Simulation summary

At the r2SCAN+rVV10 level, As2Rb2Sn (Ibam) (at T = 300 K) shows a κ_L along a in a single 100 nm grain of 0.56 W/mK, an intragrain lattice thermal conductivity along b for a grain size of 100 nm of 0.49 W/mK and a lattice thermal conductivity κ_L of an individual 100 nm crystallite along the c axis of 1.2 W/mK. At the r2SCAN+rVV10 level, AsSb (C2/m) shows an occupation n_5s per Sb atom of 1.8, an occupied Sb 5s band centre relative to E_F of -9.13 eV, an occupation n_5p per Sb atom of 3.0, an occupied Sb 5p band centre relative to E_F of -3.34 eV, an occupation n_4s per As atom of 1.8 and an occupied As 4s band centre relative to E_F of -11.00 eV. At the r2SCAN meta-GGA level, La3Cu4P4F2 (I4/mmm) shows a bulk elastic modulus of 108 GPa. At the r2SCAN with spin–orbit coupling level, holes in CdMg2S2Se (Cmc2_1) shows a largest ratio of power factor to scattering time at 300 K of 7.7 ×10¹⁰ W/(m K² s), a largest ratio of power factor to scattering time at 600 K of 19 ×10¹⁰ W/(m K² s) and a largest ratio of power factor to scattering time at 900 K of 28 ×10¹⁰ W/(m K² s). According to r2SCAN+rVV10, C20H10Cl2N2O2 (P-1) has a hole effective mass at 27° from the b axis of 4.6 mₑ, a m_h* at 13° from [1−1−1] of 11 mₑ and a hole eff. mass (11° from bc-plane normal) of 13 mₑ. At the DFT (PBEsol) level, CMo2Si (P-6m2) shows an electronic DOS in a window of about ±0.2 eV centered on the Fermi energy of 0.403 states/eV per atom, an average v_F of 4.189 10⁵ m/s, an arithmetic mean of the Voigt and Reuss shear moduli of 159.0 GPa, a VRH-averaged elastic modulus E of 399.9 GPa, a second-order elastic constant C11 of 421.1 GPa and a second-order elastic constant C12 of 179.2 GPa. According to r2SCAN meta-GGA, Ca3Y3ScS8 (R-3m) has a calcium electric field gradient (V_zz) of -0.59 ×10²¹ V/m², a (V_xx − V_yy)/V_zz at the Ca site of 0.02, a magnitude of C_Q(Ca) of 0.580 MHz, a highest-frequency Ca NQR line of 0.124 MHz, an yttrium electric field gradient (V_zz) of -1.43 ×10²¹ V/m² and a (V_xx − V_yy)/V_zz at the Y site of 0.59. According to r2SCAN+rVV10, C6H11N3O6 (P-1) has a first-neighbor distance r(H–O) of 0.97 Å, a first-neighbor distance r(C–H) of 1.08 Å, a first-neighbor distance r(C–O) of 1.22 Å, a first-neighbor distance r(O–N) of 1.24 Å and a first-neighbor distance r(C–N) of 1.35 Å. At the r2SCAN meta-GGA level, BaAgZn2Ga (Imm2) (at 3 GPa) (remark: without LO-TO splitting) shows a top zone-centre optical mode of 187 cm⁻¹. At the r2SCAN meta-GGA level, Hf2Ni (I4/mcm) (remark: without LO-TO splitting) shows a top zone-centre optical mode of 213 cm⁻¹. According to r2SCAN meta-GGA, CMo2 (P-3m1) (+1.5% equibiaxial strain in (10-10)) has a lowest optical phonon frequency at Γ (imaginary shown as negative) of 177.9 cm⁻¹. At the r2SCAN with HSE06 band edges level, a missing S atom in defect chalcopyrite Ga2S4Zn (I-4) (at the allowed chemical potentials that minimize its formation energy) (remark: further charges may be stable) shows a defect formation energy at the valence band maximum (q = +2) of -0.74 eV, a defect formation energy at the valence band maximum (q = +1) of 0.92 eV, a defect formation energy at the valence band maximum (q = 0) of 1.74 eV, a defect formation energy at the valence band maximum (q = -1) of 4.65 eV and a defect formation energy at the valence band maximum (q = -2) of 7.44 eV. According to r2SCAN meta-GGA, SnVSe2 (R-3m) has a size of the spin moment per vanadium atom with spin-orbit interaction included of 1.60 μB. According to r2SCAN meta-GGA, CHfZr (C2/m) has a formation energy from the elements of -0.71 eV/atom. According to r2SCAN meta-GGA, Au8GaSi2 (C2/m) has a reflectance (λ = 450 nm) of 63 %, a reflectance (λ = 550 nm) of 73 %, a reflectance (λ = 633 nm) of 76 % and a reflectance (λ = 650 nm) of 77 %. At the r2SCAN meta-GGA level, MgSc3Si (I4/mcm) shows a net spin moment of 0.00 μB/atom. According to HSE06 hybrid DFT, Cr2GeMnTe6 (R3) has a theoretical energy gap of 0.00 eV. At the r2SCAN meta-GGA level, BaSrCa4 (F-43m) shows an interband contribution to ε_2 at 0.5 eV of 49, an interband contribution to ε_2 at 0.75 eV of 67, an interband contribution to ε_2 at 1 eV of 37, an interband contribution to ε_2 at 1.25 eV of 19, an interband contribution to ε_2 at 1.5 eV of 13 and an interband contribution to ε_2 at 2 eV of 5.8. According to r2SCAN+rVV10, Na2Se6UZr2 (C2/m) has a DOS(E_F) of 0.33 per eV per atom. At the r2SCAN meta-GGA level, IrLu3O7 (P2_1/m) shows an effective mass of electrons of 4.00 mₑ. According to r2SCAN meta-GGA, K2TlScF6 (R-3) has an E above hull of 23 meV per atom, a cohesive energy E_c of 4.62 eV/atom, a theoretical density of 3.98 g/cm3 and a formation energy with SOC of -3.294 eV/atom. At the HSE06 hybrid DFT level, Te on Si's site next to Zn on Si's site in diamond cubic Si (Fd-3m) (remark: shallow levels aren't counted) shows a highest charge state in which the defect is stable of 1 e and a min. stable charge state of 0 e. At the LAK level, ErO4V (I4_1/amd) shows a bulk elastic modulus of 150 GPa. Experimentally, it has a bulk modulus of 134 GPa (single crystal, single-crystal XRD in helium). According to r2SCAN+U, CaFe2Si4O12 (C2) (at 600 K) has a median phonon mean free path for heat conduction of 14 nm, a median group velocity of heat-carrying phonons of 3.8 km s⁻¹ and a median phonon lifetime (heat-carrying modes) of 3.0 ps.